K5YO4 (I-42m)
functional: r2SCAN meta-GGA
density: 2.70 g/cm3
E_compound − E_competing phases: 222 meV atom⁻¹
cohesive energy of the solid: 3.66 eV atom⁻¹

LiAlSi₂N₄ (I-4, no. 82)
functional: r2SCAN meta-GGA
average volume per atom: 9.6 Å³ per atom

K2NiCl6 (Fm-3m)
functional: r2SCAN+rVV10
density: 2.72 g/cm3
cohesive energy of the solid: 2.91 eV atom⁻¹

Li2Zn2GeTe5 (C2)
functional: r2SCAN with spin-orbit coupling
r2SCAN spin splitting at the conduction band minimum: 22 meV
CBM Rashba splitting parameter calculated with r²SCAN: 0.24 eV Å
fraction of the CBM spin texture along a single axis (r2SCAN): 73 %
r2SCAN overall share of conduction-band-edge spins along a single axis: 73 %
r2SCAN VBM valley splitting: 0.000 meV

NaMnP (P4/nmm, no. 129)
functional: r2SCAN meta-GGA
density: 3.22 g/cm3
E_compound − E_competing phases: -161 meV atom⁻¹
cohesive energy of the solid: 3.28 eV atom⁻¹
experiment: density 3.13 g/cm³ (Cu2Sb type, measured density)

UTeO₆ (P2₁/c, no. 14)
functional: HSE06+D3
computed band gap: 3.36 eV

AgTaO₃ (R-3c, no. 167)
functional: HSE06 hybrid DFT
average volume per atom: 12.2 Å³ per atom
experiment: AgTaO3 (R3c): volume 12.10 Å³/atom (diffraction)

NbSSe (R3m), sheet, 4 layers
functional: PBE+D3(BJ)
energy of cleavage: 0.62 J m-2

NbP₂ (Cmc2₁, no. 36), no spin
functional: r2SCAN meta-GGA
density: 5.28 g/cm3
cohesive energy of the solid: 5.11 eV atom⁻¹
electronic DOS g(EF): 0.57 per eV per atom
experiment: NbP2 (C2/m): density 5.392 g/cm³ (X-ray)

ScAl₂N₃ (P6₃mc, no. 186), C-for-N substitution (next to 3 Al and 1 Sc), 16.7% C
functional: r2SCAN meta-GGA
computed largest spacing between adjacent energy levels near the Fermi level: 1.795 eV
computed highest occupied to lowest unoccupied eigenvalue gap: 0.000 eV

B₆P₂O₁₁ (C2, no. 5)
functional: DFT (PBE)
net spin moment: 0.00 Bohr magnetons per atom

NaMgGaP₂ (P3m1, no. 156)
functional: HSEsol
computed smallest direct gap: 1.12 eV
density: 2.92 g/cm3
E_compound − E_competing phases: 63 meV atom⁻¹

MgS₂ (Pnnm, no. 58)
functional: r2SCAN+rVV10
formation energy: -1.10 eV atom⁻¹

Rb₂LuInF₆ (R3, no. 146)
functional: r2SCAN+rVV10
average volume per atom: 19.5 Å³ per atom

Hg2Zn2(SO4)3 (C2/c), no spin
functional: r2SCAN+rVV10
density: 5.55 g/cm3
cohesive energy of the solid: 3.91 eV atom⁻¹

Ti₃W₂C₅ (R-3m, no. 166)
functional: r2SCAN meta-GGA
density: 9.39 g/cm3
cohesive energy of the solid: 7.49 eV atom⁻¹
electronic DOS g(EF): 0.06 per eV per atom

RbSb(CO₃)F₂ (P1, no. 1)
functional: r2SCAN meta-GGA
average volume per atom: 18.4 Å³ per atom

4H-SiC (P63mc), -0.75% biaxial strain in the (0001) plane
functional: DFT (PBE)
lattice parameter along the a axis: 3.071 Å
unit-cell parameter c: 10.14 Å
density: 3.215 g/cm3
average nearest-neighbor distance ⟨dNN⟩: 1.884 Å
shortest C–neighbor distance in the first coordination shell: 1.883 Å
longest C bond length in the first coordination shell: 1.903 Å
experiment: unstrained SiC (4H, P63mc): a = 3.08 Å (may contain about 1 at% Al, X-ray diffraction), density 3.16 g/cm³

potarite (PdHg), (101) face
functional: RPBE
Ea(H₂(g) dissociative adsorption, RPBE): 0.55 eV
H₂ dissociation TS energy (RPBE): 0.55 eV
dissociative chemisorption energy of H₂ with fragments on neighbouring sites at the RPBE level: 0.24 eV

Ag₂ReCl₆ (R-3, no. 148)
functional: r2SCAN+rVV10
density: 5.04 g/cm3
E_compound − E_competing phases: -30 meV atom⁻¹
cohesive energy of the solid: 3.30 eV atom⁻¹

alpha-BaAlF₅
functional: r2SCAN meta-GGA
density: 4.59 g/cm3
E_compound − E_competing phases: -6 meV atom⁻¹
cohesive energy of the solid: 5.50 eV atom⁻¹
experiment: density 4.53 g/cm³ (α, orthorhombic, powder)

Zr2SnPtS8 (C2/m), sheet, 2 layers
functional: PBE0@PBE
computed band gap: 2.60 eV

rutile GeO₂, started as rutile
functional: DFT (PBEsol)
lattice parameter along the a axis: 4.430 Å
unit-cell parameter c: 2.886 Å
density: 6.136 g/cm3
average nearest-neighbor distance ⟨dNN⟩: 1.885 Å
shortest Ge–X distance (X any atom): 1.885 Å
experiment: a = 4.395, c = 2.86 Å (X-ray diffraction), density 6.24 g/cm³ (tetragonal)

SrMgZnN2 (P3m1)
functional: r2SCAN meta-GGA
average volume per atom: 13.8 Å³ per atom